| compound | symmetry | functional | estimated E_abs (Ce³⁺, lowest 4f→5d) [eV] |
|---|---|---|---|
| rhombohedral NaGdS2 (sodium gadolinium sulfide) | R-3m, no. 166 | PBEsol ΔSCF, scaled to measurement | 2.63 |
| SrHfO3 | R-3 | r2SCAN+U ΔSCF, scaled to measurement | 3.62 |
| cubic LaP3N6 | Pa-3, no. 205 | r2SCAN+U ΔSCF, scaled to measurement | 3.97 |